HSE06 run on Ba2ZnP2 in #72 finished: net spin moment = 0.00 μB/atom
r2SCAN run on YRuO4 in #13 finished: calculated minimum direct energy gap = 1.23 eV
PBEsol run on AlN in Fm-3m, (001) surface, 6.1 Å film finished: calculated Eg^dir = 3.280 eV [experimental value: AlN (F-43m): smallest direct gap 5.93 eV (film, spectroscopic ellipsometry)]
r2SCAN run on antimony(III) oxide fluoride (SbOF) in #62 finished: formation energy per atom = -1.89 eV atom⁻¹